{"compound": "Ruddlesden-Popper SnBa2O4", "system": "at a pressure of 3 GPa", "method": "PBE0@PBE", "theoretical minimum vertical band gap [eV]": 5.725}
{"compound": "TiS2", "system": "freestanding sheet, bilayer, 180° twist, S on top of Ti", "method": "r2SCAN meta-GGA", "remark": "doubtful: the gap is so narrow that the bands may be crossed or inverted", "theoretical minimum vertical band gap [eV]": 0.544}
{"compound": "In3AgAs2Se2", "space_group": "P-4m2", "method": "r2SCAN meta-GGA", "remark": "doubtful: the gap is so narrow that the bands may be crossed or inverted", "theoretical minimum vertical band gap [eV]": 0.028}
{"compound": "Sn4S5Se3", "space_group": "Pm", "system": "Pm configuration, 50% heteroatomic pairs", "method": "HSEsol", "theoretical minimum vertical band gap [eV]": 1.547, "expt.": "SnS1.25Se0.75 (alloy, P-3m1): optical gap = 1.71 eV (300 K, piezoreflectance)"}